Simulation summary

Formula; Space group; Case; Theory; Remark; Theoretical Eg [eV]; experiment
Zn4MnSe5; I-4, no. 82; -; r²SCAN+rVV10; -; 1.96; -
Ba24NiHf5O36; P-3, no. 147; -; HSE06; -; 2.91; -
CuMnS2; P-4m2, no. 115; -; r2SCAN; -; 0.00; -
Ni3Pt; Pmmn, no. 59; -; HSE06; -; 0.00; -
RbTaI6; F-43m; -; r²SCAN+rVV10; -; 1.03; -
AuSn2Sb; R3m, no. 160; -; HSE06; -; 0.00; -
LaAtCl2; P21/m; -; HSE06; -; 3.55; -
CuBS2; P21; +1.5% uniaxial strain along [001]; DD-RSH-CAM; -; 2.58; unstrained CuBS2 (I-42d): band gap = 3.61 eV (powder, UV-Vis diffuse reflectance)
LuPdAl; Pnma, no. 62; +1.5% uniaxial deformation along [001]; HSE06; -; 0.00; -
LaBiO4; P2_1/c, no. 14; -; HSE06; -; 2.20; -
C7H9ClN4O; P-1, no. 2; -; HSE06; -; 4.20; -
Mn2FeCoN4; I-4, no. 82; -; PBEsol; -; 0.00; -
Hf3O3N2; Cmcm, no. 63; -; r2SCAN; -; 3.73; -
Ba4CaS5; R-3m, no. 166; -; HSE06; -; 3.03; -
Dy2CBrCl; P3m1, no. 156; -; HSE06; 4f levels left out; 1.49; -
Li2PbMoCl8; P-1; -; HSE06; -; 1.50; -
SrCaAg2P2; P-3m1, no. 164; -; r²SCAN0; -; 1.67; -
Ba2RhZnN; P2_1/m, no. 11; -; r²SCAN+rVV10; -; 0.00; -
Zn2NiSbO6; P2_1/m, no. 11; -; HSE06; -; 1.28; -
Rb2CaThTe4; P2/m; -; DD-r²SCANH+SOC; -; 2.41; -
In2PSb; C2/m, no. 12; -; HSE06; -; 0.00; -
Ba2WS5; I4mm; -; HSE06; -; 1.20; -
TlAgPuTe3; Cmcm, no. 63; -; r²SCAN+rVV10; -; 0.22; -
Ba3LaAg4; P4/mmm; -; HSE06; -; 0.00; -